Simulation summary

FeGa3Hf2 in P63/mmc
functional: r²SCAN + spin-orbit coupling
local orbital moment on Fe for spin quantisation along the c axis: 0.085 μ_B

ScPdSb in P63mc
functional: r²SCAN
DOS at E_F with SOC: 0.11 per eV per atom

NbPd8Pt2Ta in C2/m, uniaxial [100] strain of +4.5%
functional: HSE
calculated E_gap: 0.00 eV

CdCoFe14 in Cmmm, -1.2% isotropic strain within the (001) plane
functional: PBEsol+DMFT
max. long-lived d moment (PM state): 2.062 μ_B
largest instantaneous d-electron local moment: 2.471 μ_B

ordered Rb0.5K0.5F in Fm-3m
functional: LDA
softest optical mode frequency at q = 0 (negative if unstable): 141.5 cm^-1

Al4GaPt in P4/mmm
functional: r²SCAN
electronic density of states near the Fermi level (within about 0.2 eV): 0.257 states/eV per atom

Al2GaSe3 in P-3c1
functional: r²SCAN+D4
mass density: 3.99 g/cm3
energy above the convex hull of competing phases: 43 meV atom⁻¹

Al2BN3 in Cc, -2% isotropic strain within the (100) plane
functional: r²SCAN+D4
average ε_∞: 4.452
orientationally averaged refractive index in the long-wavelength limit: 2.110

Bi3LaSr3 in Cc
functional: perturbation theory (r²SCAN)
ion-clamped dielectric constant passed to AMSET: 12.4

ScCuSi in P-62m, on the lattice of ScRuSi
functional: HSEsol
calculated E_gap: 0.00 eV

Ta5Fe4P4 in I4/m
functional: r²SCAN
log-log slope of magnetic moment versus volume: 2.15
hydrostatic bulk modulus: 206 GPa

Rh6SbSn3Sr in P-6m2
functional: r²SCAN
Fermi-level DOS projected onto Sr 4d orbitals (per eV per Sr atom): 0.24
Fermi-level DOS projected onto Rh 4d orbitals (per eV per Rh atom): 0.42
Fermi-level DOS projected onto Sn 5s orbitals (per eV per Sn atom): 0.046
Fermi-level DOS projected onto Sn 5p orbitals (per eV per Sn atom): 0.18
Fermi-level DOS projected onto Sb 5s orbitals (per eV per Sb atom): 0.078
Fermi-level DOS projected onto Sb 5p orbitals (per eV per Sb atom): 0.15

GaNbO4 in C2/m, +0.75% uniaxial strain along [100]
functional: LDA
remark: doubtful
harmonic mean of the directional hole effective masses: 2.586 m_0

InPt2SiSr in P4/nmm
functional: r²SCAN
C11: 146 GPa
C12: 75.0 GPa
C13: 103 GPa
C33: 148 GPa
C44: 37.5 GPa
C66: 21.2 GPa

La2NiO6Ti in R-3
functional: r²SCAN+U
remark: has imaginary modes
highest phonon frequency ω_max: 729 cm^-1

F6GaK2Tl in R-3
functional: r²SCAN
E_above_hull: 25 meV atom⁻¹
cohesive energy: 4.00 eV/atom
mass density: 4.51 g/cm3
E_form (SOC): -2.790 eV/atom

(1 0 2) As4Ga2MgSn surface in I-4
functional: r²SCAN
γ_surf: 0.67 J/m^2

C3MgZr4 in R-3m
functional: r²SCAN
product of resistivity and electron mean free path along the least favourable axis: 42.6 ×10⁻¹⁶ Ω m²

Pa3Se8Tl2 in C2/m
functional: HSE
calculated direct band gap: 0.39 eV

Heusler GaNbNi2 in Fm-3m
functional: r²SCAN
abs. cross section per particle volume (small sphere in water, 400–700 nm): 8.1 μm²/μm³
abs. cross section per particle volume (small sphere in water, 700–1350 nm): 5.7 μm²/μm³

NiO9S3 in Cc
functional: r²SCAN+U
modulus of rigidity: 15.3 GPa
Young's modulus E: 39.2 GPa
Poisson coefficient: 0.29
mass density: 2.75 g/cm3
hydrostatic bulk modulus: 29.9 GPa
universal anisotropic index: 1.1

LuO3V in Pnma
functional: r²SCAN
volume per atom: 10.9 Å3/atom

tetragonal BiLaOS2
functional: r²SCAN + spin-orbit coupling
remark: The undoped crystal's own electrons and holes change the coefficient by 10 μV/K or more up to 10¹⁸ per cm³ at 600 K and up to 10¹⁹ at 900 K, and the second set's often at heavier doping and lower temperature too. Those values, of which some even have their sign reversed, hang on the gap, and on giving electrons and holes the same relaxation time. r2SCAN usually makes a gap too narrow. HSE06 gives these bands a gap of 0.68 eV
undoped electrical conductivity over relaxation time at 300 K: 0.00065 ×10¹⁸ per Ω m s
undoped electrical conductivity over relaxation time at 600 K: 0.15 ×10¹⁸ per Ω m s
undoped electrical conductivity over relaxation time at 900 K: 1.1 ×10¹⁸ per Ω m s

Fm-3m Au(111) on Fm-3m Tl2PtCl6(111)
functional: r²SCAN+rVV10 with HSE06 band edges
remark: this method failed a lab check: a barrier's change between two metals on one substrate
n-type barrier height: 0.389 eV
p-type barrier height: 2.17 eV

NiPb2Zr6 in P-62m
functional: r²SCAN
ε_2^inter(0.5 eV): 51
ε_2^inter(0.75 eV): 32
ε_2^inter(1 eV): 22
ε_2^inter(1.25 eV): 28
ε_2^inter(1.5 eV): 25
ε_2^inter(2 eV): 18

As2BaMn2 in I4/mmm
functional: HSE06+D3
Debye temp.: 281 K
observed: Debye temperature 246 K (tetragonal ThCr2Si2-type, calorimetric, low-temperature heat capacity)

O3Tb2 in Ia-3
functional: r²SCAN
remark: 4f levels left out
E_above_hull: 0.0 meV atom⁻¹
mass density: 7.99 g/cm3
observed: density 7.91 g/cm³ (cubic, 298 K)

CaLi4Mg8 in I4/mmm
functional: r²SCAN+rVV10
bulk modulus B: 29 GPa

Ra2MgPuO6 in Fm-3m
functional: r²SCAN shifted to the HSE06 gap
α at 589 nm (direct transitions only): 0.00 per μm
ideal PCE at 0.5 μm absorber thickness (direct transitions only): 4.7 %

C6H8AuCl5N4 in C2/c
functional: r²SCAN+rVV10
E_above_hull: 182 meV atom⁻¹
cohesive energy: 4.19 eV/atom
mass density: 2.61 g/cm3
E_form (SOC): -0.253 eV/atom

Lu3GaInN5 in Imm2
functional: GGA-PBEsol
remark: without LO-TO splitting
highest-frequency Γ mode without LO–TO splitting: 616 cm^-1

beta2-F6Na2Th
functional: r²SCAN
remark: signs depend on the cell's orientation
piezoelectric tensor component e11: 0.20 C m⁻²
piezoelectric tensor component e14: 0.12 C m⁻²